Computed values

Within r2SCAN+D4, La2GeBr2 (space group P-3m1) is found to have a net magnetic moment μ of 0.0 μB/atom.
Within r²SCAN, Al2WCN2 (space group P3m1) is found to have a net magnetic moment μ of 0.0 μB/atom.
Within r²SCAN, ScFe6Ge4 (space group R-3m) is found to have a net magnetic moment μ of 0.0 μB/atom.
Within r2SCAN+U, ZnNi2ZrO5 (space group Pc) is found to have a net magnetic moment μ of 0.0 μB/atom.
Within r2SCAN+U, Ni5CrO4(BO3)2 (space group Pmc21) is found to have a net magnetic moment μ of 0.2 μB/atom.
Within r2SCAN+D4, AgC6O2N2H5S (space group P2_1/c) is found to have a net magnetic moment μ of 0.0 μB/atom.
Co2FeGe (space group Cmcm) was studied in r²SCAN, where its net magnetic moment μ equals 1.5 μB/atom. Experiment gives Co2FeGe (Fm-3m) a saturation moment per atom of 1.525 μB (polycrystal, magnetometry).
V3MnRh4 (space group Pmc2_1) was studied in r²SCAN, where its net magnetic moment μ equals 0.1 μB/atom.
LaCoBi2 (space group P4/nmm) was studied in mBEEF, where its net magnetic moment μ equals 0.4 μB/atom.
VNi15Al4 (space group P4/mmm) was studied in r²SCAN, where its net magnetic moment μ equals 0.1 μB/atom.
Within r²SCAN, FeZn8 (space group Immm) is found to have a net magnetic moment μ of 0.3 μB/atom.
Within r²SCAN, Sc2PbS (space group R-3m) is found to have a net magnetic moment μ of 0.0 μB/atom.